- cubic In1 Li2 Y1 in Fm-3m: a learned potential, Reuss's bound at 300 K, on a structure that the potential relaxed and DFT didn't bulk modulus in the Reuss approximation at room temperature computed with a machine-learned force field 42.8 GPa
- B1 LaP, uniaxially strained by +1.5% along [001]: LDA (VWN) electronic density of states near the Fermi level (within about 0.2 eV) 0.095 states/eV per atom
- tetragonal Ir1 Mn2 Rh2 in I4/mmm: PBE density 12.54 g/cc, energy relative to competing phases 8 meV atom⁻¹, cohesive energy Ec 5.54 eV/atom, electronic DOS g(EF) 0.70 per eV per atom
- hexagonal Ag1 As1 Ba1 in P63/mmc: PBEsol density 6.636 g/cc, avg. NN distance rNN 2.906 Å, a-axis length 4.567 Å, lattice parameter c 8.868 Å, mean distance d_avg of the 3 nearest atoms from the As site 2.637 Å; vs measured: a = 4.613, c = 8.896 Å (diffraction)